DFT results

Task: estimate the PBE result for Mn5Si3 (P63/mcm).
Answer: maximum local magnetic moment 2.65 μB, μ_0M 0.00 T, absolute DOS spin polarization at E_F 0.0 % and energy by which FM order is favored over the best competing order -7 meV per magnetic atom
Experiment gives it an ordered moment of 2.3 μB (for Mn, the largest of the sites' moments).

Q: What does r2SCAN give for Be₂Hf (P6/mmm, No. 191)?
A: The density is 8.33 g/cm^3, the cohesive energy is 4.85 eV/atom and the density of states at the Fermi energy is 0.49 per eV per atom.
Experimentally, it has a density of 8.322 g/cm³ (X-ray density).